α-Bi2O3 [P21/c], holes / HSE06 + SOC / Seebeck coefficient at 900 K (doping 1e+18 per cm³): 749 μV/K / Seebeck coefficient at 900 K (doping 1e+19 per cm³): 550 μV/K / Seebeck coefficient at 900 K (doping 1e+20 per cm³): 354 μV/K / Seebeck coefficient at 900 K (doping 1e+21 per cm³): 174 μV/K
D022 VNi<sub>3</sub> / PBEsol / volume: 10.8 Å³ per atom; vs experimental value: volume 11.14 Å³/atom (diffraction)
Cs(110) [Im-3m]/Ga<sub>2</sub>AsP(112) [P-4m2] [zincblende (110)] / r2SCAN+rVV10 (remark: this method failed a lab check: work of separation) / work of separation: 0.707 J/m²
CsCr(SeO<sub>4</sub>)<sub>2</sub> [#147] / r2SCAN / distance to the next valence band of its spin: 0.18 eV
AlO [#71] / r2SCAN+D3(BJ)-ATM / volume: 12.4 Å³ per atom
Pd6Bi2P [Fm-3m] / r2SCAN / bulk modulus: 134 GPa
P4/nmm ZrSiS(001) on R-3m Sb2Te3(0001) / r2SCAN+rVV10 / shortest distance across: 3.53 Å / interface dipole: 0.27 eV
Nb6PdPt [Pm-3] / r2SCAN / formation energy: -0.31 eV per atom
LaCrO3 [R-3c] / r2SCAN+U / electrons per atom (filled shells, O 2p): 4.9 / band centre from the valence band top (filled shells, O 2p): -3.21 eV
CoSc2SnO6 [R3] / r2SCAN+U / bulk over shear modulus: 2.50 / longitudinal sound speed: 7.28 km/s / transverse sound speed: 3.72 km/s / mean sound speed: 4.16 km/s / Debye temperature: 548 K / minimum lattice thermal conductivity: 1.6 W/(m K)
AgAsN<sub>2</sub> [#122] / LDA / electron effective mass: 0.18 electron masses
Rb3Tm2Cu4Br13 [Pn-3] / r2SCAN+rVV10 shifted to the HSE06 gap / onset of direct absorption at 10 per μm: 4.07 eV / direct absorption at 589 nm: 0.00 per μm / efficiency of an ideal solar cell 0.5 μm thick by direct absorption: 0.3 %
Nb<sub>4</sub>Cr<sub>2</sub>Si<sub>5</sub> [#72] / r2SCAN / nearest neighbours (Cr–Si): 2.47 Å / nearest neighbours (Si–Si): 2.48 Å / nearest neighbours (Nb–Si): 2.51 Å
Y<sub>6</sub>Rh<sub>2</sub>Bi [#71] / r2SCAN / states at Fermi level with spin-orbit coupling: 0.72 per eV per atom
V<sub>4</sub>O<sub>7</sub>F<sub>5</sub> [#1] / r2SCAN+U / distance to the next valence band of its spin: 1.10 eV
WCoB [#62] / r2SCAN / plasma frequency: 1.87 eV / rms Fermi velocity: 2.70 ×10⁵ m/s / resistivity times mean free path: 40.1 ×10⁻¹⁶ Ω m² / lowest plasma frequency: 1.56 eV / highest plasma frequency: 2.28 eV / resistivity times mean free path along best axis: 28.3 ×10⁻¹⁶ Ω m²
LaFe2GeP [I4mm] / r2SCAN / bulk modulus: 88 GPa
FeCo4Pt [P6/mmm] / EAM (force field) / elastic constant C44: 32.41 GPa / Poisson's ratio (Hill average): 0.363 / longitudinal speed of sound in a polycrystal: 5.009 km/s / transverse speed of sound in a polycrystal: 2.320 km/s / elastic Debye temperature: 344.2 K
D019 Fe3Sn [P63/mmc] / r2SCAN / states at the Fermi level per eV per atom of its element (Fe 3d): 0.56 / states at the Fermi level per eV per atom of its element (Sn 5s): 0.047 / states at the Fermi level per eV per atom of its element (Sn 5p): 0.36
AgTaWO6 [R3], electrons / r2SCAN + SOC / Seebeck coefficient at 900 K (doping 1e+18 per cm³): -781 μV/K / Seebeck coefficient at 900 K (doping 1e+19 per cm³): -583 μV/K / Seebeck coefficient at 900 K (doping 1e+20 per cm³): -385 μV/K / Seebeck coefficient at 900 K (doping 1e+21 per cm³): -191 μV/K
GaTe [#166], two-dimensional structure, 1 monolayer / HSE06+D3 / theoretical band gap: 2.16 eV; vs experimental value: GaTe (C2/m): band gap 1.67 eV (nanostructure, 4 layers, room-temperature photoluminescence peak)
Ca<sub>6</sub>Al<sub>2</sub>N [#139] / r2SCAN / permittivity at 633 nm (ε1): 1.4 / permittivity at 633 nm (ε2): 17
Hf<sub>2</sub>Zr<sub>3</sub>Rh<sub>2</sub> [#12] / r2SCAN / resistivity times mean free path along worst axis: 18.2 ×10⁻¹⁶ Ω m²
Pt<sub>4</sub>NiCu<sub>5</sub> [#123] / LDA / magnetic moment: 0.04 μB per atom
BaZnIn<sub>2</sub>Ge [#44] / r2SCAN / unscreened plasma energy of free electrons: 3.44 eV / least unscreened plasma energy over polarisations: 2.71 eV / lowest plasmon: 11.18 eV / sunlight absorbed by an opaque piece: 42 % / daylight through a 10 nm film: 16 % / width of hyperbolic range: 0.00 eV
NiRu<sub>3</sub> [#12] / HSE12s / lowest optical phonon at the zone centre (negative if imaginary): 105.8 cm⁻¹
Au<sub>4</sub>H<sub>4</sub>SeS<sub>3</sub> [#8] / rVV10 / volume: 19.3 Å³ per atom
LaTlI [#164], two-dimensional structure, 1 monolayer / EV93 / surface electron affinity: 3.18 eV
Zr4N [Pm-3m], neutral N vacancy, 40-atom cell / PBEsol / density of states within about 0.4 eV of the Fermi level: 0.885 states/eV per atom
AgMgGaTe<sub>3</sub> [#8] / r2SCAN + SOC (remark: The undoped crystal's own electrons and holes change the coefficient by 10 μV/K or more up to 10¹⁸ per cm³ at 600 K and up to 10¹⁹ at 900 K, and the second set's often at heavier doping and lower temperature too. Those values, of which some even have their sign reversed, hang on the gap, and on giving electrons and holes the same relaxation time. r2SCAN usually makes a gap too narrow. HSE06 gives these bands a gap of 0.97 eV) / undoped conductivity over relaxation time (best conducting, 300 K): 5.3e-05 ×10¹⁸ per Ω m s / undoped conductivity over relaxation time (best conducting, 600 K): 0.052 ×10¹⁸ per Ω m s / undoped conductivity over relaxation time (best conducting, 900 K): 0.67 ×10¹⁸ per Ω m s / undoped conductivity over relaxation time (second, 300 K): 1.8e-05 ×10¹⁸ per Ω m s / undoped conductivity over relaxation time (second, 600 K): 0.015 ×10¹⁸ per Ω m s / undoped conductivity over relaxation time (second, 900 K): 0.16 ×10¹⁸ per Ω m s
SrAl2O4 [P21] / rigid-ion Morse (force field) / volume: 13.3 Å³ per atom; vs experimental value: volume 13.71 Å³/atom (diffraction)
KH<sub>3</sub>F<sub>4</sub> [#167] / r2SCAN / elastic constant (C11): 51.5 GPa / elastic constant (C12): 24.0 GPa / elastic constant (C13): 12.5 GPa / elastic constant (C33): 21.3 GPa / elastic constant (C44): 7.1 GPa / elastic constant (C14): 0.5 GPa